DFT results

| Crystal | Symmetry | Theory | Result | measured |
|---|---|---|---|---|
| Rb2Hg3Cl8 | No. 12 | r2SCAN+rVV10 shifted to the HSE06 gap | n(589 nm) at 29° from the a axis 1.71; real part of the refractive index for E ∥ b at 589 nm 1.78; n at 589 nm along the indicatrix axis 46° from the crystallographic c axis 1.91 | - |
| K5AgBi2 | R-3m | r2SCAN shifted to the HSE06 gap with spin–orbit coupling | n⊥c (λ = 589 nm) 3.04; nc(589 nm) 3.53 | - |
| BaUS3 | No. 74 | r2SCAN+rVV10 shifted to the HSE06 gap | index of refraction for a-polarized light (589 nm) 2.73; real part of the refractive index for E ∥ b at 589 nm 2.61 | - |
| HgCdTe2 | P-4m2 | r2SCAN+rVV10 shifted to the HSE06 gap | n⊥c (λ = 589 nm) 3.43; nc(589 nm) 3.41 | - |
| Zn2PaPuO8 | No. 65 | r2SCAN shifted to the HSE06 gap | index of refraction for a-polarized light (589 nm) 2.35; real part of the refractive index for E ∥ b at 589 nm 2.47; nc(589 nm) 2.80 | - |
| K2C3O3N3H | Cmcm | r2SCAN shifted to the HSE06 gap | index of refraction for a-polarized light (589 nm) 1.78; real part of the refractive index for E ∥ b at 589 nm 1.83; nc(589 nm) 1.48 | - |
| BaLaO2Cl | No. 99 | r2SCAN+rVV10 shifted to the HSE06 gap | n⊥c (λ = 589 nm) 1.84; nc(589 nm) 1.79 | - |
| FrLi2Bi | No. 59 | r2SCAN shifted to the HSE06 gap with spin–orbit coupling | index of refraction for a-polarized light (589 nm) 3.49; real part of the refractive index for E ∥ b at 589 nm 3.26; nc(589 nm) 3.11 | - |
| MgWO4 | C2/c | r2SCAN shifted to the HSE06 gap | real part of the refractive index for E ∥ b at 589 nm 2.04; refractive index at 589 nm nearly normal to the ab plane 2.08; n(589 nm) at 6° from the a axis 2.20 | MgWO4 (P2/c): refractive index 2.167 (at 1064 nm, greatest principal value, prisms) |
| RbGeSbTe3 | No. 11 | r2SCAN+rVV10 shifted to the HSE06 gap | real part of the refractive index for E ∥ b at 589 nm 3.96; n at 589 nm along the indicatrix axis 26° from the crystallographic c axis 3.64; n(589 nm) at 47° from the a axis 4.17 | - |
| Ca2As3 | P2/c | r2SCAN shifted to the HSE06 gap | n(589 nm) at 28° from the a axis 3.49; real part of the refractive index for E ∥ b at 589 nm 3.82; n at 589 nm along the indicatrix axis 12° from the crystallographic c axis 4.06 | - |
| AcCr3(BO3)4 | R32 | r2SCAN+U shifted to the HSE06 gap | n⊥c (λ = 589 nm) 1.95; nc(589 nm) 1.86 | - |
| Cu2SnF8 | No. 12 | r2SCAN shifted to the HSE06 gap | RI (λ = 589 nm, ⊥ ab plane) 1.52; real part of the refractive index for E ∥ b at 589 nm 1.53; index of refraction for a-polarized light (589 nm) 1.55 | - |
| Cu3OF5 | Pc | r2SCAN shifted to the HSE06 gap | n(589 nm) at 53° from the a axis 3.09; n at 589 nm along the indicatrix axis 32° from the crystallographic c axis 3.24; real part of the refractive index for E ∥ b at 589 nm 3.39 | - |
| NaSrI3 | No. 174 | r2SCAN+rVV10 shifted to the HSE06 gap | n⊥c (λ = 589 nm) 1.86; nc(589 nm) 1.93 | - |
| BaSrSn | No. 62 | r2SCAN shifted to the HSE06 gap | index of refraction for a-polarized light (589 nm) 3.18; real part of the refractive index for E ∥ b at 589 nm 3.26; nc(589 nm) 3.43 | - |
| manganese disulfide (MnS2) | No. 164 | r2SCAN+rVV10 shifted to the HSE06 gap | n⊥c (λ = 589 nm) 4.35; nc(589 nm) 3.63 | MnS2 (hauerite, Pa-3): refractive index 2.69 (at 671 nm), refractive index 2.69 (single crystal, at 671 nm, lithium light) |
| C20H19F | No. 2 | r2SCAN+rVV10 shifted to the HSE06 gap | n at 589 nm along the indicatrix axis 43° from the crystallographic c axis 1.62; refractive index at 589 nm in a direction 28° from the b axis 1.94; n(589 nm) at 19° from the a axis 2.00 | - |
| C5H9Cl4FeN2 | P21 | r2SCAN+rVV10 shifted to the HSE06 gap | real part of the refractive index for E ∥ b at 589 nm 1.74; n at 589 nm along the indicatrix axis 38° from the crystallographic c axis 1.74; n(589 nm) at 38° from the a axis 1.78 | - |
| Na2ErSbS4 | No. 10 | r2SCAN shifted to the HSE06 gap | refractive index at 589 nm nearly normal to the ab plane 2.67; real part of the refractive index for E ∥ b at 589 nm 3.02; n(589 nm) at 5° from the a axis 3.08 | - |
| LiScBr4 | No. 10 | r2SCAN+rVV10 shifted to the HSE06 gap | n at 589 nm along the indicatrix axis 30° from the crystallographic c axis 1.96; real part of the refractive index for E ∥ b at 589 nm 2.01; n(589 nm) at 29° from the a axis 2.07 | - |
| TmSbO4 | No. 14 | r2SCAN shifted to the HSE06 gap | n(589 nm) at 32° from the a axis 1.94; n at 589 nm along the indicatrix axis 41° from the crystallographic c axis 1.97; real part of the refractive index for E ∥ b at 589 nm 1.98 | - |
| Ca3Ag2Si4O14 | C2/c | r2SCAN shifted to the HSE06 gap | RI (589 nm, ⊥ bc plane) 1.95; real part of the refractive index for E ∥ b at 589 nm 2.00; nc(589 nm) 2.11 | - |
| Cs2Hg3S4 | Ibam | r2SCAN+rVV10 shifted to the HSE06 gap | index of refraction for a-polarized light (589 nm) 2.48; real part of the refractive index for E ∥ b at 589 nm 2.34; nc(589 nm) 2.42 | - |